Computed values

Experimentally, unstrained CoGe (P213) has a band gap of 0 eV (metallic, no gap). When B20 CoGe (P213) (-2.4% biaxial strain in the (001) plane) is calculated with sX-LDA, the computed bandgap energy is 0.00 eV. We ran GLLB-SC on MgHgZnS3 (P3m1) and found that its computed bandgap energy is 1.95 eV. Experimentally, SiO2 (phase not stated) has a band gap of 9.0 eV (300 K). We ran evGW@r²SCAN on seifertite (silicon dioxide) (Pbcn) and found that its computed bandgap energy is 9.71 eV. When cubic Rb2LaNpO6 (rubidium lanthanum neptunium oxide) (Fm-3m) is calculated with hybrid DFT (HSE06), the computed bandgap energy is 3.10 eV. We ran hybrid DFT (HSE06) on triclinic C12H11CdCl2N5O3 (P-1) and found that its computed bandgap energy is 3.22 eV. When trigonal BaAcPuO6 (barium actinium plutonium oxide) (P-31c) is calculated with hybrid DFT (HSE06), the computed bandgap energy is 3.18 eV. When orthorhombic Pb3CdS4 (lead cadmium sulfide) (Pmmm) is calculated with hybrid DFT (HSE06), the computed bandgap energy is 0.62 eV. When orthorhombic Mg-Rh-Zn compound Mg6Rh5Zn (Immm) is calculated with DFT (r2SCAN), the computed bandgap energy is 0.00 eV. We ran HSE06 with spin-orbit coupling on Al4SbAs3 (P-43m) and found that its computed bandgap energy is 1.21 eV. When orthorhombic CsPbMoF6 (cesium lead molybdenum fluoride) (Imma) is calculated with hybrid DFT (HSE06), the computed bandgap energy is 3.22 eV. When monoclinic Sr2La2O5 (strontium lanthanum oxide) (C2/c) is calculated with hybrid DFT (HSE06), the computed bandgap energy is 4.51 eV. We ran hybrid DFT (HSE06) on orthorhombic SrMg14VO16 (strontium magnesium vanadium oxide) (Pmmm) and found that its computed bandgap energy is 2.30 eV. Experiment gives YFeO3 (Pnma) a band gap of 2.6 eV (n-type electrode). We ran hybrid DFT (HSE06) on orthorhombic yttrium orthoferrite (Pnma) and found that its computed bandgap energy is 3.65 eV. We ran hybrid DFT (HSE06) on Ruddlesden-Popper Nd4Co3O10 (P2_1/c) (remark: 4f levels left out) and found that its computed bandgap energy is 0.00 eV. When monoclinic Ti-V-Mo compound Ti2V5Mo4 (C2/m) is calculated with DFT (r2SCAN), the computed bandgap energy is 0.00 eV. When cubic U-Ir-Be compound U4Ir7Be6 (Im-3m) is calculated with DFT (r2SCAN), the computed bandgap energy is 0.00 eV. We ran hybrid DFT (HSE06) on tetragonal Rb2NaCeF8 (rubidium sodium cerium fluoride) (I-4m2) and found that its computed bandgap energy is 0.39 eV. We ran G0W0@r²SCAN on orthorhombic SZO (Pnma) (structure from r2SCAN relaxation) and found that its computed bandgap energy is 5.90 eV. When orthorhombic YAgPuS4 (yttrium silver plutonium sulfide) (Imma) is calculated with hybrid DFT (HSE06), the computed bandgap energy is 1.47 eV. When WTaC2 (P-3m1) is calculated with hybrid DFT (HSE06), the computed bandgap energy is 0.00 eV. When Mn0.5Cd0.5S (alloy) is measured, the optical gap is 2.24 eV (powder, direct-gap plot, (αhν)^2, diffuse reflectance Tauc plot). When trigonal CdMnS2 (cadmium manganese sulfide) (P3m1) is calculated with hybrid DFT (HSE06), the computed bandgap energy is 2.84 eV. We ran DFT (r2SCAN) on orthorhombic Sc3Ru2Si3 (scandium ruthenium silicide) (Cmcm) and found that its computed bandgap energy is 0.00 eV. We ran r²SCAN+rVV10 on tetragonal La4SbTe3 (I4/mmm) and found that its computed bandgap energy is 0.00 eV. When tetragonal PbZrO4 (lead zirconium oxide) (I4_1/a) is calculated with hybrid DFT (HSE06), the computed bandgap energy is 2.97 eV. We ran r²SCAN0 on monoclinic Pb5CdS6 (lead cadmium sulfide) (C2/m) and found that its computed bandgap energy is 2.19 eV. We ran hybrid DFT (HSE06) on tetragonal Ag2MgSnS4 (silver magnesium tin sulfide) (P-42m) and found that its computed bandgap energy is 1.59 eV. We ran DD-RSH-CAM on trigonal SrPbH2O2ClBr (P3m1) (SL with (m, n) = (1, 1)) and found that its computed bandgap energy is 5.41 eV. When orthorhombic Y5Si3N9 (Cmce) is calculated with hybrid DFT (HSE06), the computed bandgap energy is 3.02 eV. We ran hybrid DFT (HSE06) on trigonal LaAg(SeO4)2 (P-3m1) and found that its computed bandgap energy is 4.62 eV. We ran GW (G0W0@r²SCAN) on monoclinic ordered AlP0.4Sb0.6 (C2) and found that its computed bandgap energy is 1.92 eV. We ran hybrid DFT (HSE06) on triclinic NaSrAs3O9 (P-1) and found that its computed bandgap energy is 5.20 eV. We ran hybrid DFT (HSE06) on orthorhombic ZnC4N4H2S6 (Pbcn) and found that its computed bandgap energy is 3.29 eV.